AgZn2GaSe4 (space group I-42m), neutral Se vacancy, Se-rich
functional: r²SCAN
defect formation energy without geometry optimisation: 4.08 eV
net magnetic moment change Δμ: 0.0 μ_B

InAs(110) (F-43m) with a Fe$_{3}$Al$_{2}$Si$_{4}$(010) (Cmcm) overlayer
functional: r2SCAN+rVV10
remark: this method failed a lab check: work of separation
work of separation: 1.67 J/m2

RbKSrCl$_{4}$ (space group I4mm, #107)
functional: r2SCAN+rVV10
m$_{e}$* in the ab plane: 0.47 m0
m$_{e}$*[001]: 0.51 m0

Pd2DyGe2 (space group I4/mmm)
functional: r²SCAN
V$_{zz}$ at the Pd nucleus: 1.87 ×10²¹ V/m²
Pd-site field-gradient asymmetry parameter: 0.00
size of the Pd NMR quadrupolar coupling C$_{Q}$: 29.8 MHz
frequency of the uppermost Pd NQR line: 8.94 MHz
V$_{zz}$ at the Ge nucleus: 4.28 ×10²¹ V/m²
Ge-site field-gradient asymmetry parameter: 0.00

magnesia (MgO) (space group Pm-3m, #221)
functional: AFQMC on the volume (with the RPA's size correction)
bulk modulus from auxiliary-field quantum Monte Carlo: 168 GPa
AFQMC atomic volume: 9.05 Å^3/atom
volume correction ΔV/V from AFQMC: 0.2 %
measured: MgO (Fm-3m): volume 9.34 Å³/atom (diffraction); MgO (periclase, Fm-3m): bulk modulus 163 GPa (adiabatic)

VZnGa (space group P4/nmm, #129)
functional: r²SCAN
11 component of the elastic stiffness tensor in Voigt notation: 142 GPa
12 component of the elastic stiffness tensor in Voigt notation: 73.5 GPa
13 component of the elastic stiffness tensor in Voigt notation: 61.6 GPa
33 component of the elastic stiffness tensor in Voigt notation: 200 GPa
44 component of the elastic stiffness tensor in Voigt notation: 81.7 GPa
66 component of the elastic stiffness tensor in Voigt notation: 41.2 GPa

AgI3O8 (space group Pnc2), Li on Ag's site, site 2a at 0 0 0
functional: r2SCAN with HSE06 band edges
ε(0/2−) − E$_{v}$: 2.16 eV
E$_{c}$ − ε(0/2−): 1.57 eV

La$_{2}$Fe$_{2}$O$_{3}$S$_{2}$ (space group I4/mmm, #139)
functional: r2SCAN and HSE06
largest ω$_{LO}$ among the polar modes: 561 cm-1